Calculated properties

formula	space group	system	theory	remark	result	observed
W5RuIr6	Immm, orthorhombic	-	DFT (r2SCAN)	-	field gradient Vzz (Ru) 1.46 ×10²¹ V/m²; quadrupole coupling size (Ru) 16.3 MHz; highest NQR line (Ru) 4.73 MHz	-
SmYbS3	Cmcm, orthorhombic	-	hybrid DFT (HSE06)	4f levels left out	calculated band gap 1.62 eV	-
ScPtZn	P31m	neutral Sc-on-Zn antisite, 27-atom cell, from the pure elements	DFT (PBEsol)	-	formation energy -0.33 eV	-
Y4N2Te3	P2_1/c, monoclinic	-	r2SCAN+rVV10 shifted to the HSE06 gap	-	calculated onset above band gap 0.35 eV; onset of direct absorption at 10 per μm 3.05 eV; direct absorption at 589 nm 0.00 per μm; efficiency of an ideal solar cell 0.5 μm thick by direct absorption 9.2 %	-
RuPt8	I4/mmm	(110) surface, 17.6 Å film	hybrid DFT (HSE06)	-	calculated band gap 0.00 eV	-
L-Mg2NF	-	-	DFT (r2SCAN)	-	formation energy -2.02 eV per atom	-
VMnFeAl	F-43m, cubic	-	MACE-MPA-0 (machine-learned potential)	-	bulk modulus 188 GPa	-
MgIn2SiP4	I-42m, tetragonal	carriers: electrons	PBEsol, with the gap widened to HSE06's	-	electronic permittivity with the gap widened to HSE06's 8.4; static permittivity with the gap widened to HSE06's 11.3	-
silicon diselenide	I-4, tetragonal	-	DFT (r2SCAN)	-	volume 45.3 Å³ per atom	SiSe2 (Ibam): volume = 28.28 Å³/atom (diffraction)
Sc2Co2Ge	Immm	-	DFT (r2SCAN)	-	absorption of a small sphere in water (400 to 700 nm) 15 μm²/μm³; absorption of a small sphere in water (700 to 1350 nm) 5.0 μm²/μm³	-
Li8PtO6	R-3, rhombohedral	negative charge carriers (e⁻)	r2SCAN + SOC	-	highest power factor over relaxation time (300 K) 19 ×10¹⁰ W/(m K² s); highest power factor over relaxation time (600 K) 25 ×10¹⁰ W/(m K² s); highest power factor over relaxation time (900 K) 23 ×10¹⁰ W/(m K² s)	-
melt-quenched amorphous O0.6667Hf0.3333	-	sulfur at the hafnium position (S_Hf)	hybrid DFT (HSE06)	this method missed its lab check; a learned potential made the glass	standard deviation over sites of the vertical level above valence band (charge +1 to 0) 0.25 eV; standard deviation over sites of the vertical level above valence band (charge -1 to 0) 0.24 eV	-
CoFeO(BO3) warwickite	Pnma, orthorhombic	-	r2SCAN+U	-	electron effective mass 5.20 electron masses	-
LaAu4Ga2Al	R-3m, rhombohedral	-	DFT (r2SCAN)	-	nearest neighbours (Au–Ga) 2.60 Å; nearest neighbours (Au–Al) 2.62 Å; nearest neighbours (La–Au) 3.21 Å	-
Be2Sn2P3Bi	C2, monoclinic	-	TASK	-	calculated smallest direct gap 0.808 eV	-
AgCrSe2	R3m	-	DFT (r2SCAN)	-	nearest neighbours (Cr–Se) 2.55 Å; nearest neighbours (Ag–Se) 2.88 Å	-